| Compound | Space group | Case | Method | Remark | Result | lab value |
|---|---|---|---|---|---|---|
| TiGe2O6 | #162 | cell parameters taken from TiSn2O6 | DFT-LDA | - | lowest optical-branch frequency at the BZ center (negative for an imaginary mode) -240.6 cm⁻¹; one-third of the trace of the high-frequency dielectric tensor 7.006; long-wavelength index of refraction (isotropic average) 2.647; refractive index difference ne − no 0.065 | - |
| W4Nb3Mo | #8 | - | r2SCAN meta-GGA | - | lowest optical-branch frequency at the BZ center (negative for an imaginary mode) 145.9 cm⁻¹ | - |
| Ga3AlPAs3 | #38 | +1.5% isotropic strain within the (001) plane | PBEsol+D3(BJ) | - | lowest optical-branch frequency at the BZ center (negative for an imaginary mode) 56.75 cm⁻¹ | - |
| PtNi | #166 | - | HSE06 hybrid DFT | - | lowest optical-branch frequency at the BZ center (negative for an imaginary mode) 134.6 cm⁻¹ | - |
| AuSi | #62 | cell parameters taken from AuAl | SevenNet-0 (machine-learned potential) | doubtful: it relaxed to a cell whose proportions differ from the given one's by over 8% | lowest optical-branch frequency at the BZ center (negative for an imaginary mode) -28.06 cm⁻¹ | - |
| BaHfN2 | P4/nmm | - | r2SCAN meta-GGA | - | lowest optical-branch frequency at the BZ center (negative for an imaginary mode) 71.18 cm⁻¹ | - |
| InAl3P2SbAs | Amm2 | at 3 GPa | r2SCAN meta-GGA | - | lowest optical-branch frequency at the BZ center (negative for an imaginary mode) 29.06 cm⁻¹ | - |
| Zr4CoPdP2 | #6 | - | PET-OMat-S (machine-learned potential) | - | lowest optical-branch frequency at the BZ center (negative for an imaginary mode) 96.30 cm⁻¹ | - |
| ZrTi2Ru | P4mm | - | HSE06 hybrid DFT | - | lowest optical-branch frequency at the BZ center (negative for an imaginary mode) 131.3 cm⁻¹ | - |
| rhombohedral WS2 | - | +4.5% isotropic strain within the (0001) plane | rev-vdW-DF2 | - | lowest optical-branch frequency at the BZ center (negative for an imaginary mode) 276.2 cm⁻¹; isotropic average of the lattice thermal conductivity tensor at 300 K 77.14 W/(m·K); in-plane (⊥ c) lattice thermal conductivity at 300 K 113.9 W/(m·K); isotopically pure lattice thermal conductivity κ_pure at 300 K, averaged over x, y and z 97.11 W/(m·K) | unstrained WS2 (P63/mmc): thermal conductivity = 53 W/(m K) (bilayer), thermal conductivity = 124 W/(m K) (in the basal plane, 295 K) |
| Pb3Se4 | #55 | - | DFT (PBEsol) | - | lowest optical-branch frequency at the BZ center (negative for an imaginary mode) 22.30 cm⁻¹ | - |
| Y2CrN | #166 | -1.5% isotropic strain within the (0001) plane | SevenNet-l3i5 (machine-learned potential) | - | lowest optical-branch frequency at the BZ center (negative for an imaginary mode) 105.0 cm⁻¹ | - |
| Cd4SSe3 | #6 | -1.6% isotropic strain within the (001) plane | DFT (PBEsol) | - | lowest optical-branch frequency at the BZ center (negative for an imaginary mode) 30.84 cm⁻¹ | - |
| GaB2As3 | #156 | cell parameters taken from GaB2P3 | MACE-MPA-0 (machine-learned potential) | - | lowest optical-branch frequency at the BZ center (negative for an imaginary mode) 65.30 cm⁻¹ | - |
| CdZn2O3 | #36 | - | DFT (PBEsol) | - | lowest optical-branch frequency at the BZ center (negative for an imaginary mode) 44.37 cm⁻¹; isotropic average of the lattice thermal conductivity tensor at 300 K 9.799 W/(m·K); isotopically pure lattice thermal conductivity κ_pure at 300 K, averaged over x, y and z 10.28 W/(m·K) | - |
| CsKScBiTe4 | #10 | - | r2SCAN+D3(BJ) | - | lowest optical-branch frequency at the BZ center (negative for an imaginary mode) 35.81 cm⁻¹; one-third of the trace of the high-frequency dielectric tensor 8.491; long-wavelength index of refraction (isotropic average) 2.914 | - |
| BeHg4Te5 | #82 | - | HSE06 hybrid DFT | - | lowest optical-branch frequency at the BZ center (negative for an imaginary mode) 28.47 cm⁻¹ | - |
| Nb2WMo | C2/m | - | PET-MAD-S 1.6 (machine-learned potential) | - | lowest optical-branch frequency at the BZ center (negative for an imaginary mode) 127.8 cm⁻¹ | - |
| Ti2W2C3 | #12 | - | r2SCAN meta-GGA | - | lowest optical-branch frequency at the BZ center (negative for an imaginary mode) 135.4 cm⁻¹ | - |
| Mg2RhAl3 | #194 | - | PET-OMat-S (machine-learned potential) | - | lowest optical-branch frequency at the BZ center (negative for an imaginary mode) 61.81 cm⁻¹ | - |
| YRh2PtB | #123 | - | DFT (PBEsol) | - | lowest optical-branch frequency at the BZ center (negative for an imaginary mode) 82.42 cm⁻¹ | - |
| CsCuTe | #187 | - | DFT (PBEsol) | - | lowest optical-branch frequency at the BZ center (negative for an imaginary mode) 57.49 cm⁻¹ | - |
| KLu2NbO6 | #146 | - | r2SCAN meta-GGA | - | lowest optical-branch frequency at the BZ center (negative for an imaginary mode) 100.2 cm⁻¹; one-third of the trace of the high-frequency dielectric tensor 3.933; long-wavelength index of refraction (isotropic average) 1.983; refractive index difference ne − no -0.054 | - |
| ZrTiS4Br4 | C2 | - | r2SCAN+D3(BJ) | - | lowest optical-branch frequency at the BZ center (negative for an imaginary mode) 67.97 cm⁻¹ | - |
| Mn2FeGe | #123 | - | DFT (PBEsol) | - | lowest optical-branch frequency at the BZ center (negative for an imaginary mode) 198.6 cm⁻¹ | - |
| CuSiAsSe | #160 | - | HSE06 hybrid DFT | - | lowest optical-branch frequency at the BZ center (negative for an imaginary mode) 64.93 cm⁻¹ | - |
| BeZn3S2Se2 | #35 | - | PET-OMat-S (machine-learned potential) | - | lowest optical-branch frequency at the BZ center (negative for an imaginary mode) 78.27 cm⁻¹ | - |
| Ga4GeSb2Se | I-42m | - | r2SCAN meta-GGA | - | lowest optical-branch frequency at the BZ center (negative for an imaginary mode) 61.97 cm⁻¹ | - |
| Cd3Hg2Te5 | #160 | - | Stillinger-Weber (force field) | - | lowest optical-branch frequency at the BZ center (negative for an imaginary mode) 24.79 cm⁻¹ | - |
| HfCr3C2N2 | #166 | - | DFT (PBEsol) | not the ground state | lowest optical-branch frequency at the BZ center (negative for an imaginary mode) 71.93 cm⁻¹ | - |
| Al7P4As2Sb | #160 | - | r2SCAN meta-GGA | - | lowest optical-branch frequency at the BZ center (negative for an imaginary mode) 44.07 cm⁻¹; isotropic average of the lattice thermal conductivity tensor at 300 K 36.03 W/(m·K); in-plane (⊥ c) lattice thermal conductivity at 300 K 46.02 W/(m·K); isotopically pure lattice thermal conductivity κ_pure at 300 K, averaged over x, y and z 36.29 W/(m·K) | - |
| BaVO2 | R-3m | - | HSE06 hybrid DFT | not the ground state | lowest optical-branch frequency at the BZ center (negative for an imaginary mode) 116.5 cm⁻¹ | - |